Simulation summary

| Formula | Space group | Functional | Remark | Result | measured |
|---|---|---|---|---|---|
| TlYbZnCl₇ | P1̄, no. 2 | r2SCAN | - | lowest energy among non-FM spin configurations, referenced to FM -4 meV per magnetic atom | - |
| amorphous La₀.₄₆Si₀.₄₁Sr₀.₀₈Y₀.₀₅OxNy (N/(N+O) = 0.15) | - | HSE06 | a learned potential made the glass | calculated E_g including tail states 4.408 eV | - |
| Pd9AuBi2 | P4/mmm | r2SCAN | - | formation enthalpy -0.20 eV per atom | - |
| Ti₄WPd₃ | P4/mmm, no. 123 | r2SCAN | - | absorptive part of the interband relative permittivity at 3 eV 12; absorptive part of the interband relative permittivity at 5 eV 11 | - |
| K₂BaPu₂O₇ | I4/mmm, no. 139 | r2SCAN+U | - | net spin moment 0.00 μB/atom | - |
| FrGa(SeO4)2 | C2/m | r2SCAN | - | energy above the convex hull 0.0 meV per atom; crystal density 4.79 g/cm³; formation energy with SOC -1.221 eV per atom | - |
| MnTe | Pnma, no. 62 | r2SCAN+rVV10 | - | volume 29.8 Å³/atom | MnTe (P63/mmc): volume 24.89 Å³/atom (diffraction) |
| HfZnSi₂ | C2/m, no. 12 | r2SCAN | - | formation enthalpy -0.40 eV per atom | - |